- HT-CoLiO2, under 6 GPa pressure: PBE+U V/N 8 Å³ per atom; vs experiment: CoLiO2 (R-3m) at ambient pressure: volume = 8.06 Å³/atom (diffraction)
- HfOCl2 [P2_1/m, #11]: r2SCAN+rVV10 V/N 20 Å³ per atom
- V4C2N [P2_1/m, #11]: DFT (r2SCAN) V/N 10 Å³ per atom
- TaWN (tantalum tungsten nitride) [P3m1, #156]: PET-OMat-S (machine-learned potential) V/N 13 Å³ per atom